r2SCAN+U predicts that Mo2Gd2O7 (#88) has a volume V at room temperature of 12.85 Å³/atom, a mass density at room temperature of 7.26 g/cm3, a bulk modulus without zero-point or thermal effects of 194 GPa, a B(0 K) of 190 GPa, a B(300 K) of 186 GPa and an isobaric heat capacity at room temperature of 221 J/(mol K). Experimentally, Mo2Gd2O7 (Fd-3m) has a bulk modulus of 151.8 GPa (powder, 295 K, synchrotron XRD in a diamond anvil cell).